{"formula": "CsCdCl3", "sg": "P63/mmc", "xc": "DD-r2SCANH", "calculated smallest direct gap [eV]": 7.016, "experiment": "CsCdCl3 (hexagonal perovskite, P63/mmc): optical gap 5.13 eV (nanostructure, diffuse reflectance UV-vis)"}
{"formula": "wurtzite ZnO", "sg": "P63mc", "case": "Al on Zn's site next to a vacancy of Zn", "xc": "HSE06", "binding energy (positive if they attract) (Fermi level at the valence band's top) [eV]": 0.12, "binding energy (positive if they attract) (Fermi level at mid-gap) [eV]": 1.14, "binding energy (positive if they attract) (Fermi level at the conduction band's bottom) [eV]": 1.14, "binding energy (positive if they attract) (between neutral defects) [eV]": 2.60}